DFT results

AgFeO2 in R-3m | GGA-PBEsol | lattice constant a: 2.820 Å | lattice constant c: 18.84 Å; vs lab value: a = 3.039, c = 18.584 Å (3R delafossite, 300 K, hexagonal setting, powder XRD)
Zn2P2S6 in C2/m | r²SCAN, of the electrons alone, at long wavelengths | birefringence: 0.566 | refractive index: 2.451
ordered Ge0.5Si0.5C in P-4m2 | GGA-PBEsol | formation energy: 0.1 eV/atom
La2Ag4MgTl in P4/mmm | PET-MAD-S 1.6 (machine-learned potential) | shear modulus (Hill average): 6.48 GPa | Young's modulus (Hill average): 18.73 GPa | elastic constant C11: 66.27 GPa | elastic constant C12: 50.19 GPa | elastic constant C13: 52.80 GPa | elastic constant C33: 66.31 GPa
CuAsO3 in R3c, spin-unpolarized | r²SCAN | formation energy: -0.8 eV/atom
Th2NiP in Amm2 | r²SCAN | theoretical band gap: 0.0 eV
TaVOs in P3m1 | r²SCAN | density: 15.55 g/cm³ | energy above competing phases: 38 meV/atom | cohesive energy: 7.31 eV/atom | states at Fermi level: 0.40 per eV per atom
AcWN3 in R3c | r²SCAN | volume: 14 Å³/atom
K2BiTeO6 in Fm-3m | r²SCAN | density: 6.05 g/cm³ | cohesive energy: 3.73 eV/atom | states at Fermi level: 0.09 per eV per atom
C15 HfCo2, double counting: fixed, kelvin: 600 | PBEsol+DMFT at 600 K with a fixed double counting | magnetic ions' share of the states at the poorer edge of the gap by DMFT, taken as 0 if there is no gap or a wide band sets it: 0.0 %
Sn2AsBr in Pmn21, 2D form, 2 monolayers | rev-vdW-DF2 | cleavage energy: 0.3 J/m2
Nb2AlC MAX phase, +2.4% strain applied along the [0001] axis | GGA-PBEsol | volume: 14 Å³/atom